| Compound | Space group | Case | Theory | Remark | Result | measured |
|---|---|---|---|---|---|---|
| TlMnS2O8 | P-1, No. 2 | - | r²SCAN+U | - | ΔE_f -1.64 eV per atom | - |
| a-(ZrO2)0.52(BaO)0.33(HfO2)0.15 | - | - | r²SCAN+rVV10 | a learned potential made the glass; this method failed its lab check; its conductivities tend to be low | thermal conductivity at 600 K from Allen-Feldman theory 0.754 W/(m K) | - |
| HfMnNiZn2Ge4 | Cm | - | r2SCAN | - | atomic volume 17.6 A^3/atom | - |
| C8H11Cl2NPtSe | P-1, No. 2 | - | r²SCAN+rVV10 | - | atomic volume 11.1 A^3/atom | volume 11.64 Å³/atom (293 K, diffraction) |
| Cu4Sc3Si4 | Immm, No. 71 | - | r²SCAN with the coupling to phonons | - | electronic heat capacity coefficient calculated with r2SCAN, after any correction for spin-orbit interaction 5.77 mJ/(mol K²) | - |
| Ta7Mn6 | R-3m | - | r2SCAN | - | atomic volume 15.4 A^3/atom | - |
| SnSr2S4 | Ama2, No. 40 | Mn_{Sn} defect | r²SCAN+rVV10 with HSE06 band edges | further charges may be stable | ZPL of the conduction-band-to-defect transition (initial charge state 0) 1.86 eV | - |
| tin(IV) sulfate | P21/c, No. 14 | - | r2SCAN | - | ΔE_f -1.45 eV per atom | Sn(SO4)2 (phase not stated): formation enthalpy -393.4 kcal/mol (single crystal, 298 K) |